formula, space group, case, functional, remark, result, experiment
Co6InLa12, Im-3, -, r2SCAN meta-GGA, -, "electrons per atom (filled shells, In 5s) 1.3; band centre from the Fermi level (filled shells, In 5s) -5.23 eV; electrons per atom (filled shells, In 5p) 2.2; band centre from the Fermi level (filled shells, In 5p) -1.14 eV", -
Cs5TaO4F2, Amm2, -, r²SCAN+rVV10, -, field gradient Vzz (Ta) -2.03 ×10²¹ V/m²; field gradient's asymmetry (Ta) 1; quadrupole coupling size (Ta) 156 MHz; highest NQR line (Ta) 29.8 MHz; field gradient Vzz (F) 0.99 ×10²¹ V/m²; field gradient's asymmetry (F) 0.53, -
Y2Ga9Sn, P4/mmm, -, r2SCAN meta-GGA, -, states at Fermi level with spin-orbit coupling 0.44 per eV per atom, -
magnesium tungsten oxide, I41/a, -, HSE06 hybrid DFT, -, theoretical band gap 4.5 eV, "MgWO4 (wolframite, monoclinic, P2/c): band gap = 4.06 eV"
BrCl4Np, P-1, -, r²SCAN+rVV10, -, electron density of states mass 6.7 m_e; effective density of conduction states at 300 K 4.4e+20 per cm³; distance to the next conduction band of its spin 0.06 eV; distance to the conduction bottom of the other spin 0.86 eV; hole mass 6.6 m_e; hole density of states mass 6.0 m_e, -
AcPdTeO6, P-31c, -, r2SCAN meta-GGA, -, quadrupole coupling size (O) 7.26 MHz; highest NQR line (O) 2.04 MHz, -
diantimony pentoxide, C2/c, -, DFT-LDA, -, formation energy -1.6 eV per atom, formation enthalpy = -971.9 kJ/mol (298 K)
ordered Ba0.5Sr0.5Te, R3m, -, PBEsol on HSE06 bands + SOC, -, electron mobility at 300 K (mean over directions) 35.90 cm²/(V s); electron mobility at 300 K (in the basal plane) 38.21 cm²/(V s); electron mobility at 300 K (along c) 31.30 cm²/(V s); hole mobility at 300 K (mean over directions) 39.74 cm²/(V s); hole mobility at 300 K (in the basal plane) 25.15 cm²/(V s); hole mobility at 300 K (along c) 68.94 cm²/(V s), -
Cu2LaMg6, P4/mmm, -, r2SCAN meta-GGA, -, shear modulus 18.0 GPa; Young's modulus 48.1 GPa; Poisson ratio 0.34; density 3.49 g/cm³; hydrostatic bulk modulus 48.9 GPa; universal anisotropy index 5.9, -
ScPt2, I4/mmm, -, HSE06 hybrid DFT, doubtful: it includes the strain energy of another functional's geometry, formation energy -1.1 eV per atom, -
Al6As7B, R3m, "neutral As vacancy (site 4 of 7), 56-atom cell", r²SCAN+D4, -, largest spin moment on one atom 0.096 μB, -
CaAlBiO, P63mc, -, PET-MAD-S 1.6+D3(BJ) (machine-learned potential), -, lowest optical phonon at the zone centre (negative if imaginary) 46.43 cm⁻¹; mean lattice thermal conductivity at 300 K 4.329 W/(m K); lattice thermal conductivity across the c axis at 300 K 4.548 W/(m K); lattice thermal conductivity along the c axis at 300 K 3.890 W/(m K); mean lattice thermal conductivity at 300 K with a single isotope of each element 4.340 W/(m K), -
HfLi3Sc3Se8, R-3m, -, r2SCAN meta-GGA, -, "electrons per atom (filled shells, Sc 3d) 1.6; electrons per atom (filled shells, Hf 5d) 2.6; electrons per atom (filled shells, Se 4p) 4.8; band centre from the valence band top (filled shells, Se 4p) -2.31 eV", -
Cs2U2O7, C2/m, -, r2SCAN meta-GGA, -, elastic constant (C11) 165 GPa; elastic constant (C12) 73.9 GPa; elastic constant (C13) 24.5 GPa; elastic constant (C22) 125 GPa; elastic constant (C23) 23.9 GPa; elastic constant (C33) 49.3 GPa, -
AgBaS3Sc, P21/m, at 300 K, r2SCAN meta-GGA, -, frequency below which heat is carried in 100 nm grains (50%) 39 cm-1; frequency below which heat is carried in 100 nm grains (90%) 180 cm-1, -
β1-Mg3Nd, -, -, r2SCAN meta-GGA, -, volume 25 Å³ per atom, volume = 25.23 Å³/atom (diffraction)